{"formula": "La4As2O3S6", "sg": "#45", "xc": "r²SCAN", "formation energy [eV/atom]": -2.25}
{"formula": "ZrCrGaC", "sg": "#156", "xc": "GGA-PBEsol", "formation energy [eV/atom]": -0.40}
{"formula": "KSbF5", "sg": "#8", "xc": "r²SCAN", "formation energy [eV/atom]": -2.72}
{"formula": "RbScS2", "sg": "P63/mmc", "xc": "DFT-LDA", "formation energy [eV/atom]": -1.91}
{"formula": "AlOCl", "sg": "#59", "xc": "MACE-MPA-0 (a learned potential that was trained on PBE), at its own relaxed structure and not DFT's", "formation energy [eV/atom]": -2.33, "expt.": "formation enthalpy -794.8 kJ/mol (powder, 298 K, solution calorimetry)"}
{"formula": "Pt2Al3", "sg": "#164", "xc": "r2SCAN, corrected for spin-orbit coupling", "formation energy [eV/atom]": -1.06, "expt.": "formation enthalpy -475 kJ/mol, or -0.9846 eV/atom (quoted from the de Boer and Pretorius compilations)"}
{"formula": "SrAgGe", "sg": "#44", "xc": "r²SCAN", "formation energy [eV/atom]": -0.50}
{"formula": "Nb5Mn", "sg": "#65", "xc": "MS-PBEl", "remark": "doubtful: it includes the strain energy of another functional's geometry", "formation energy [eV/atom]": 0.01}
{"formula": "Y3RhPd2", "sg": "#65", "xc": "r²SCAN", "formation energy [eV/atom]": -0.88}
{"formula": "Sm2Te", "sg": "#166", "xc": "HSE", "formation energy [eV/atom]": -0.97}
{"formula": "Nb4GeSiC2", "sg": "#187", "xc": "r²SCAN", "formation energy [eV/atom]": -0.60}
{"formula": "HfTiB3", "sg": "#63", "xc": "r²SCAN", "formation energy [eV/atom]": -0.99}
{"formula": "PdCu6Zn2", "sg": "#12", "xc": "r²SCAN", "formation energy [eV/atom]": -0.13}
{"formula": "CsRbNbI6", "sg": "F-43m", "xc": "WC", "formation energy [eV/atom]": -1.27}
{"formula": "La2NiN", "sg": "#63", "xc": "r²SCAN", "formation energy [eV/atom]": -0.89}
{"formula": "PbFCl-type CaHBr", "xc": "r2SCAN+rVV10", "formation energy [eV/atom]": -1.55}
{"formula": "YAgAu", "sg": "Cmcm", "xc": "r²SCAN", "formation energy [eV/atom]": -0.65}
{"formula": "Ba2CmTaO6", "sg": "#148", "xc": "r²SCAN", "formation energy [eV/atom]": -3.35}
{"formula": "Al5P2As2Bi", "sg": "R3m", "xc": "PET-OMat-S (machine-learned potential)", "formation energy [eV/atom]": -0.36}
{"formula": "C12H8F2N2", "sg": "#14", "xc": "r2SCAN+rVV10", "formation energy [eV/atom]": -0.10}
{"formula": "Sc2MoGe2", "sg": "#127", "xc": "r²SCAN", "formation energy [eV/atom]": -0.67}
{"formula": "BeCd3S4", "sg": "#121", "xc": "PET-OMAD-S (machine-learned potential)", "formation energy [eV/atom]": -0.73}
{"formula": "Rb3As4OBr4Cl2F7", "sg": "P1", "xc": "r²SCAN", "formation energy [eV/atom]": -1.81}
{"formula": "CaRuPtSi2", "sg": "I-4m2", "xc": "r²SCAN", "formation energy [eV/atom]": -0.95}
{"formula": "A15 Mo3Ge", "sg": "Pm-3n", "xc": "HSE", "formation energy [eV/atom]": -0.17, "expt.": "formation enthalpy -0.0544 eV/atom"}
{"formula": "In12Ga6Ge", "sg": "#148", "xc": "r²SCAN", "formation energy [eV/atom]": 0.10}
{"formula": "Sb3O4F", "sg": "#9", "xc": "r2SCAN+rVV10", "formation energy [eV/atom]": -1.60}
{"formula": "TiWC2", "sg": "R-3m", "xc": "r²SCAN", "formation energy [eV/atom]": -0.54}
{"formula": "NbSi", "sg": "#63", "xc": "r²SCAN", "formation energy [eV/atom]": -0.61}
{"formula": "HfW3Fe8", "sg": "#156", "xc": "r²SCAN", "formation energy [eV/atom]": 0.07}
{"formula": "Hf2Cu2SnSiAsP", "sg": "#24", "xc": "GGA-PBEsol", "formation energy [eV/atom]": -0.53}
{"formula": "Y2ScZrP4", "sg": "#10", "xc": "OFR2", "remark": "doubtful: it includes the strain energy of another functional's geometry", "formation energy [eV/atom]": -1.67}